Crystal; Space group; System; expt.; Theory; Mean atomic volume [Å3/atom]
AgAlO2; #33; -; volume = 12.73 Å³/atom (diffraction); PET-MAD-S 1.6+D3(BJ) (machine-learned potential); 12.6
LaGaSe2; Cmcm; -; -; r2SCAN; 27.6
Na2La2SSe3; P3m1; -; -; r2SCAN; 28.5
AgZnGaS3; #8; (001) plane strained biaxially by +2%; -; PET-OMAD-S (machine-learned potential); 20.8
Mg4IrPtAl2; #187; -; -; r2SCAN; 17.6
TaPt2; Cmcm; -; volume = 15.90 Å³/atom (diffraction); SG4; 15.8
HfCo6Si4; #187; -; -; r2SCAN; 11.6
Pd2Zn3; #164; -; -; PET-OMat-S (machine-learned potential); 16.5
C18H10S4; P-1; at 6 GPa; -; r²SCAN+rVV10; 9.4
LuYInGa; #99; -; -; PBEsol; 22.9
Ga4NAs3; #38; -; -; r2SCAN; 19.6
ErZn5; #194; -; volume = 17.28 Å³/atom (diffraction); r2SCAN; 16.4
ordered Zr0.5Ti0.5Si; #31; -; -; r2SCAN; 16.2
Li6O(AsO4)Br; #216; -; -; r2SCAN; 11.5
LiO; #136; -; LiO (P63/mmc): volume = 8.47 Å³/atom (diffraction); PET-MAD-S 1.6 (machine-learned potential); 9.6
ordered Cd0.6Hg0.4Se; #44; -; -; HSE06; 29.2